Simulation summary

1. orthorhombic BaSc2OF6 (No. 65): r²SCAN mean atomic volume 14.0 Å³/atom
2. B2 RuAl: MS2 mean atomic volume 13.2 Å³/atom; vs observed: volume 13.39 Å³/atom (diffraction)